Calculated properties

Within r2SCAN + SOC, conduction-band electrons in Bi$_{2}$O$_{2}$Se (space group I4/mmm) (remark: The undoped crystal's own electrons and holes change the coefficient by 10 μV/K or more up to 10¹⁸ per cm³ at 600 K and up to 10¹⁹ at 900 K, and the second set's often at heavier doping and lower temperature too. Those values hang on the gap, and on giving electrons and holes the same relaxation time. r2SCAN usually makes a gap too narrow. HSE06 gives these bands a gap of 0.82 eV) is found to have a Seebeck coefficient at 900 K (doping 1e+18 per cm³) of -205 μV/K, a Seebeck coefficient at 900 K (doping 1e+19 per cm³) of -264 μV/K and a Seebeck coefficient at 900 K (doping 1e+20 per cm³) of -151 μV/K.

Within r2SCAN with HSE06 band edges, S replacing F (S$_\text{F}$) in Ba$_{3}$AlF$_{9}$ (space group Pnma) (4c position, (x, y, z) = (0.36, 0.25, 0.65)) (remark: further charges may be stable) is found to have a transition level above valence band (+3/+1) of 2.79 eV, a transition level below conduction band (+3/+1) of 6.16 eV, a transition level above valence band (+1/0) of 3.23 eV, a transition level below conduction band (+1/0) of 5.72 eV, a transition level above valence band (0/-1) of 4.17 eV and a transition level below conduction band (0/-1) of 4.78 eV.

In the lab, Bi2WO6 (Pca21) shows a volume of 13.55 Å³/atom (diffraction). Within r2SCAN+rVV10, Bi$_{2}$WO$_{6}$ (space group Pca2$_{1}$) is found to have a volume of 13.4 Å³ per atom.

C$_{6}$H$_{3}$Cl$_{2}$OTl (space group P2$_{1}$/c) was studied in r2SCAN + SOC, where its valence spin splitting equals 0.00 meV, its valence spin splitting coefficient α equals 0.00 eV Å, its conduction spin splitting equals 0.00 meV and its conduction spin splitting coefficient α equals 0.00 eV Å.

Within r2SCAN+rVV10, MgBi (space group C2/m) is found to have a colour CIELAB (L*) of 75, a colour CIELAB (a*) of 6, a colour CIELAB (b*) of 3 and a colour CIELAB (C*) of 7.

Within r2SCAN+rVV10, SrMnGe (space group P4/nmm) is found to have an elastic constant (C11) of 114 GPa, an elastic constant (C12) of 9.1 GPa, an elastic constant (C13) of 32.7 GPa, an elastic constant (C33) of 68.8 GPa, an elastic constant (C44) of 37.3 GPa and an elastic constant (C66) of 43.7 GPa.

As measured, SeO2 (P42/mbc) has a formation enthalpy of -225.4 kJ/mol, or -0.7787 eV/atom (tetragonal, 298.15 K). Within r2SCAN0, alpha-SeO$_{2}$ is found to have a formation energy of -0.64 eV per atom.

Within r2SCAN+U+rVV10, Hg$_{3}$CrO$_{2}$F$_{6}$ (space group C2/m) is found to have a magnetic moment of 0.00 μB per atom.

Within r2SCAN with HSE06 band edges, the Te self-interstitial (Te$_\text{i}$) in Bi$_{2}$TeO$_{6}$ (space group P2$_{1}$/c) (remark: further charges may be stable) is found to have a zero phonon line (hole capture at charge +3) of 2.58 eV, a relaxation energy (hole capture at charge +3) of 1.10 eV, a mean phonon energy (hole capture at charge +3) of 34 meV, a classical barrier to nonradiative capture (hole capture at charge +3) of 0.50 eV, an emission peak if radiative (hole capture at charge +3) of 1.48 eV and an emission width at 300 K (hole capture at charge +3) of 0.60 eV.

Ti$_{4}$GaAl (space group C2/m) was studied in r2SCAN meta-GGA, where its resistivity times mean free path along worst axis equals 35.3 ×10⁻¹⁶ Ω m².

amorphous Al0.9Zr0.1O1.13N0.28 on GaN was studied in r2SCAN with hybrid band edges (remark: a learned potential made the glass; this method failed a lab check: barrier for electrons), where its electron barrier equals 2.04 eV.

Within r2SCAN meta-GGA, BaGeN2 (space group Cmce) (at 300 K) is found to have a median free path (heat carriers) of 16 nm, a median speed (heat carriers) of 2.4 km/s and a median lifetime (heat carriers) of 6.8 ps.

Within r2SCAN + SOC, LiMn(HPO$_{4}$)$_{2}$ (space group P2$_{1}$2$_{1}$2) is found to have a magnetic anisotropy constant of 0.64 MJ/m³, a magnetic anisotropy energy of 0.57 meV per magnetic atom, a magnetic anisotropy field of 4.9 T, a magnetic hardness parameter of 2.72, a bound on the energy product of 22 kJ/m³ and a spin magnetisation of 0.33 T.

Cs$_{2}$Pd$_{2}$NpTe$_{4}$ (space group C2/m) was studied in r2SCAN+rVV10, where its states at the Fermi level per eV per atom of its element (Pd 4d) equals 0.68, its states at the Fermi level per eV per atom of its element (Np 6d) equals 0.14, its states at the Fermi level per eV per atom of its element (Np 5f) equals 0.77, its states at the Fermi level per eV per atom of its element (Te 5s) equals 0.016 and its states at the Fermi level per eV per atom of its element (Te 5p) equals 0.56.

Within r2SCAN meta-GGA, Ca$_{2}$EuIrO$_{6}$ (space group R$\bar{3}$) is found to have a plasma frequency of 1.12 eV, a rms Fermi velocity of 1.38 ×10⁵ m/s, a resistivity times mean free path of 63.8 ×10⁻¹⁶ Ω m², a lowest plasma frequency of 1.02 eV, a highest plasma frequency of 1.30 eV and a resistivity times mean free path along best axis of 48.6 ×10⁻¹⁶ Ω m².

Sc$_{6}$Co$_{2}$In (space group Immm) was studied in r2SCAN meta-GGA, where its magnetisation equals 0.007 T and its spin polarisation at Fermi level equals -4 %.

Within r2SCAN meta-GGA, CuZnAuF$_{6}$ (space group C2/c) is found to have a shear modulus of 18.7 GPa, a Young's modulus of 51.2 GPa, a Poisson ratio of 0.37, a density of 6.13 g/cm³, a hydrostatic bulk modulus of 55.6 GPa and a universal anisotropy index of 2.3.

Within r2SCAN with HSE06 band edges, antisite S on the Ga sublattice (S$_\text{Ga}$) in Cu$_{2}$GaBS$_{4}$ (space group I$\bar{4}$) (under the most favorable growth conditions for the defect) (remark: further charges may be stable) is found to have a formation energy with Fermi level at valence band top (charge 0) of 2.85 eV, a formation energy with Fermi level at valence band top (charge -1) of 3.99 eV, a formation energy with Fermi level at valence band top (charge -2) of 5.72 eV and a formation energy with Fermi level at valence band top (charge -3) of 7.98 eV.

Within r2SCAN+rVV10 shifted to the HSE06 gap, K$_{2}$CoTiS$_{4}$ (space group Fddd) is found to have a refractive index at long wavelengths of 2.12, an electronic permittivity of 4.48, a refractive index at 589 nm of 2.24, a birefringence at long wavelengths of 0.325, a birefringence at 589 nm of 0.459 and an onset of direct absorption at 1 per μm of 2.73 eV.

Within HSE06 hybrid DFT, InGa2Al (space group P4/mmm) (remark: doubtful: it relaxed to a cell whose proportions differ from the given one's by over 8%) is found to have a lowest optical phonon at the zone centre (negative if imaginary) of 18.92 cm⁻¹.

Within r2SCAN+U, rhombohedral La2NiMnO6 (space group R-3) is found to have a highest mode slope of 6.1 cm-1/GPa, a highest mode Gruneisen parameter of 1.64, a least Gruneisen parameter of modes from 50 cm-1 of -0.31 and a bulk modulus of 179 GPa.

Within r2SCAN+rVV10, C$_{10}$H$_{8}$Au$_{2}$Br$_{6}$N$_{2}$ (space group C2/c) is found to have a field gradient Vzz (N) of -1.80 ×10²¹ V/m², a quadrupole coupling size (N) of 0.888 MHz and a highest NQR line (N) of 0.887 MHz.

Zn4InP5 (space group Pm) was studied in r2SCAN+rVV10, where its density equals 4.46 g/cm³, its energy above competing phases equals 51 meV/atom, its cohesive energy equals 2.95 eV/atom and its states at Fermi level equals 0.02 per eV per atom.

Within DFT-LDA, SnPtO$_{4}$ (space group P2/m) is found to have a calculated smallest direct gap of 0.848 eV.